HSE06 predicts that free carriers (electrons) in SrErCuS₃ (Cmcm) has a 600 K Seebeck coefficient when doped to 1e+18 carriers per cubic centimeter of -518 μV/K, a 600 K Seebeck coefficient when doped to 1e+19 carriers per cubic centimeter of -322 μV/K and a 600 K Seebeck coefficient when doped to 1e+20 carriers per cubic centimeter of -143 μV/K.
r2SCAN predicts that Hf₂MoAu (P4/mmm) has a partial DOS of Hf 5d states at E_F per eV and Hf atom of 0.66, a partial DOS of Mo 4d states at E_F per eV and Mo atom of 0.82 and a partial DOS of Au 5d states at E_F per eV and Au atom of 0.13.
PBEsol predicts that the (100) surface of HfGeS (P4/nmm) (9.0 Å film) has a density of states N(E) averaged over approximately E_F ± 0.2 eV of 0.324 states/eV per atom.
G0W0 from r2SCAN predicts that ScRhO3 (R3c) has a G0W0 Fermi surface complexity factor for holes of 2.9, a single-shot GW effective mass of holes in the lightest direction of 5.75 m_e, a G0W0 hole effective mass along the heaviest direction of 6.14 m_e, an assured N_v*K* for holes from single-shot GW of 2.9 and an assured hole DOS mass m_dh from single-shot GW of 7.72 m_e.
HSE06 gives monoclinic K₂SnCl₆ a calculated smallest direct band-gap energy E_g,dir of 4.13 eV, a calculated band gap with SOC of 4.12 eV and a calculated lowest direct bandgap including spin-orbit interaction of 4.12 eV.
r2SCAN+rVV10 gives Ga₂Se₂S (I4₁md) a c_v at 298 K of 0.350 kJ/(kg K).
PBEsol predicts that the MnNi₅Zn₆ (0 0 1) surface (Immm) (d_slab = 5.6 Å) has a surface formation energy of 1.84 J/m^2.
r2SCAN+rVV10 and r2SCAN gives SrAg₂SiSe₃S (P1) a Raman shift Δν̃ of the most intense peak of 268 cm⁻¹, a strongest Raman peak area as % of total spectral area of 30, a differential Raman cross section per unit volume of the strongest line of 1300 ×10⁻⁹ per cm per sr, a differential Raman cross section per unit volume summed over all lines of 4400 ×10⁻⁹ per cm per sr and a mean ε_∞ of 6.57.
PBE+D3 gives AgGaTe2 (I-42d) a volume of 30.2 A^3/atom. As measured, it has a volume of 29.51 Å³/atom (diffraction).
r2SCAN predicts that Mo2RhIr (Pmm2) has an elastic constant C11 of 588 GPa, an elastic constant C12 of 171 GPa, an elastic constant C13 of 163 GPa, an elastic constant C22 of 584 GPa, an elastic constant C23 of 203 GPa and an elastic constant C33 of 539 GPa.
HSE06 predicts that LaAu₂O₄ (I4₁/a) has a calculated smallest direct band-gap energy E_g,dir of 1.91 eV and a calculated band gap with SOC of 1.80 eV.
r2SCAN predicts that Cu₆GaAl₃ (P2₁/m) has a Ga-site V_zz of 1.56 ×10²¹ V/m², a (V_xx − V_yy)/V_zz at the Ga site of 0.35, a magnitude of C_Q(Ga) of 6.43 MHz and a Ga NQR frequency ν_NQR (highest line) of 3.28 MHz.
r2SCAN gives NbMn4Rh (F-43m) a magnetization M of 0.00 Bohr magnetons per atom.
r2SCAN predicts that LaCrOS₂ (Pnma) has an effective density of states at the valence band edge at 300 K of 4.5e+19 cm^-3, an energy separation to the next valence band of the same spin of 0.00 eV and an energy separation between the spin-up and spin-down valence-band maxima of 0.07 eV.
HSE06 + SOC gives mobile holes (h⁺) in BaSiO₃ (C2/c) (remark: The holes are so heavy that they may hop rather than move in bands, which the calculation assumes) a 300 K Seebeck coefficient when doped to 1e+18 carriers per cubic centimeter of 722 μV/K, a 300 K Seebeck coefficient when doped to 1e+19 carriers per cubic centimeter of 524 μV/K and a 300 K Seebeck coefficient when doped to 1e+20 carriers per cubic centimeter of 324 μV/K.
HSE06 predicts that Ge substituting for Zr paired with La substituting for Zr in monoclinic ZrO₂ (P2₁/c) has a (0/-1) CTL above the VBM of 1.12 eV, a (0/-1) CTL below the CBM of 4.08 eV, a (-1/-3) CTL above the VBM of 4.07 eV and a (-1/-3) CTL below the CBM of 1.14 eV.
HSE06 gives Co substituting for Nb in NbTe4 (C2/c) (1 in 6) (remark: doubtful: the moment doesn't fit the electron count, so bands are partly filled on this k-mesh) a calculated gap between the highest occupied and lowest unoccupied levels of 0.000 eV, a net spin magnetization integrated over the cell of 3 μB and a maximum site-projected spin moment of 2.295 μB.
r2SCAN+rVV10 predicts that cubic antiperovskite Sr3GeO (Pm-3m) has a calculated E_gap of 0.07 eV.
r2SCAN predicts that Ba₂AuP (Fm3̄m) (ε_biax = -1.5% in the (111) plane) has a volume of 30.1 A^3/atom.
r2SCAN gives TaNbMoFe (F4̄3m) an imaginary dielectric function ε_2 (interband only) at 3 eV of 23 and an imaginary dielectric function ε_2 (interband only) at 5 eV of 15.
r2SCAN gives LaCu2AlSi (P4/nmm) an ω_p of 4.88 eV, a Fermi velocity v_F (rms) of 6.11 ×10⁵ m/s, a resistivity–mean free path product (ρλ) of 14.2 ×10⁻¹⁶ Ω m², a lowest plasma frequency ω_p of 4.47 eV, a highest plasma frequency ω_p in any direction of 5.08 eV and an electrical resistivity times electron mean free path (ρ·λ) for transport along the best axis of 13.1 ×10⁻¹⁶ Ω m².
PBEsol predicts that AgGaSeSO8 (C2/m) (C2/m order with 100% unlike pairs) has a calculated E_gap of 1.35 eV.
HSE06 predicts that RbNaGe₂H₆ (Pm) (lattice fixed to that of KNaGe₂H₆) has a calculated direct gap E_g,dir of 2.927 eV.
r2SCAN gives epsilon-Fe2N-type W₂C (ε_biax = +2% in the (112̄0) plane) a calculated E_gap of 0.00 eV. Experiment gives unstrained W2C (orthorhombic, Pbcn) a band gap of 0 eV (metallic, no gap).